Within DFT (r2SCAN), VNiGa2 [P4/mmm] is found to have a net spin moment of 0.00 μB/atom.
Within r²SCAN+rVV10, zinc triflate [No. 148] is found to have a gravimetric heat capacity at constant volume (298 K) of 0.740 kJ/(kg K).
Within DFT (r2SCAN), CaAu2Ga2 [I4/mmm] is found to have a volume of 20.5 Å^3/atom.
CrNi₂Pt [No. 119] was studied in DFT (r2SCAN), where its second-order elastic constant C11 equals 279 GPa, its second-order elastic constant C12 equals 159 GPa, its second-order elastic constant C13 equals 151 GPa, its second-order elastic constant C33 equals 317 GPa, its second-order elastic constant C44 equals 131 GPa and its second-order elastic constant C66 equals 159 GPa.
Tm6TeO12 [R-3] was studied in DFT (r2SCAN), where its formation energy equals -3.50 eV atom⁻¹.
Sc₆C₂PS₃ [No. 12] was studied in DFT (r2SCAN), where its average QTAIM charge of Sc equals 1.74 e, its average QTAIM charge of C equals -2.19 e, its average QTAIM charge of P equals -1.79 e and its average QTAIM charge of S equals -1.43 e.
Within DFT (r2SCAN), L12 TiPd₃ is found to have a crystal density of 10.29 g/cm³, an avg. NN distance r_NN of 2.756 Å, a unit cell dimension a of 3.898 Å and an average bond length from Pd to its 12 closest atoms of 2.756 Å. Measurements on it find a = 3.82 Å (diffraction).
Mobile holes (h⁺) in barium hexafluoroplatinate [No. 166] was studied in HSE06 with spin–orbit coupling (remark: The holes are so heavy that they may hop rather than move in bands, which the calculation assumes), where its highest power factor normalised by the relaxation time at 300 K equals 3.3 ×10¹⁰ W/(m K² s), its highest power factor normalised by the relaxation time at 600 K equals 1.9 ×10¹⁰ W/(m K² s) and its highest power factor normalised by the relaxation time at 900 K equals 1.3 ×10¹⁰ W/(m K² s).
Within r²SCAN+rVV10, CaAl₂Se₄ [No. 125] is found to have an electron density-of-states effective mass of 0.46 m_0, a CB effective density of states at 300 K of 7.8e+18 cm^-3, a ΔE to next CB of 0.88 eV, a hole effective mass m_h* of 0.74 m_0, a hole DOS effective mass of 2.2 m_0 and a N_v at 300 K of 8.4e+19 cm^-3.
Cs₄PbS₃ [No. 4] was studied in r²SCAN+rVV10, where its Cs 5p electron count per atom (filled states) equals 5.9, its occupied Cs 5p band centre relative to the VBM equals -8.48 eV, its Pb 6s electron count per atom (filled states) equals 1.7, its occupied Pb 6s band centre relative to the VBM equals -7.27 eV, its Pb 6p electron count per atom (filled states) equals 2.1 and its S 3p electron count per atom (filled states) equals 5.1.
Zn₂Si₂PAs₃ [No. 5] ((001) biaxial strain, ε = +3%) was studied in DFT-LDA, where its volume equals 20.8 Å^3/atom.
CrRuRh₂ [No. 139] was studied in DFT (r2SCAN), where its imaginary part of the interband dielectric function at 3 eV equals 25 and its imaginary part of the interband dielectric function at 5 eV equals 5.9.
Within DFT (r2SCAN), BaCaPt₂O₆ [No. 38] is found to have a unit cell dimension a of 7.649 Å, a lattice constant b of 3.211 Å, a length of lattice vector c of 10.26 Å, a crystal density of 8.742 g/cm³ and an avg. NN distance r_NN of 2.123 Å.
Within DFT (r2SCAN), Ga₄BP₅ [No. 119] is found to have a min. optical phonon freq. at Γ (imag. as negative) of 85.92 cm-1.
K₂Cu₂ThS₄ [No. 12] was studied in DFT (r2SCAN), where its occupied Th 5f band centre relative to the VBM equals -2.09 eV, its S 3p electron count per atom (filled states) equals 4.9 and its occupied S 3p band centre relative to the VBM equals -3.26 eV.
Within DFT (r2SCAN), SrCaSi [No. 129] is found to have a calculated band gap of 0.64 eV.
Sr₃Ga₂O₆ [No. 139] was studied in hybrid DFT (HSE06), where its calculated band gap equals 2.85 eV.
BePbHgSe3 [Cm] was studied in MACE-MPA-0 (machine-learned potential), where its formation energy equals -0.38 eV atom⁻¹.
Sr₃MgAl₈ [No. 160] was studied in DFT (r2SCAN), where its imaginary part of the interband dielectric function at 0.5 eV equals 86, its imaginary part of the interband dielectric function at 0.75 eV equals 53, its imaginary part of the interband dielectric function at 1 eV equals 38, its imaginary part of the interband dielectric function at 1.25 eV equals 30, its imaginary part of the interband dielectric function at 1.5 eV equals 24 and its imaginary part of the interband dielectric function at 2 eV equals 19.
a cubic YMg(111)/trigonal Mg₄Ta₂O₉(0001) Schottky contact was studied in r²SCAN+rVV10 with HSE06 band edges (remark: this method failed a lab check: a barrier's change between two metals on one substrate), where its n-type Schottky barrier height equals 0.65 eV and its p-type Schottky barrier height equals 5.24 eV.
TlYS₂ [No. 166] was studied in r²SCAN+rVV10, where its electron effective mass m* equals 0.94 m_0.
Within DFT (r2SCAN), LaNi₂Cu [No. 166] is found to have an imaginary part of the interband dielectric function at 3 eV of 16 and an imaginary part of the interband dielectric function at 5 eV of 6.8.
Within DFT (r2SCAN), Pb₂GeF₈ [No. 12] (remark: elastically unstable) is found to have a second-order elastic constant C46 of 6.0 GPa.
Within DFT (r2SCAN), Ba₂NiRhIn₄ [No. 38] is found to have a formation energy of -0.49 eV atom⁻¹.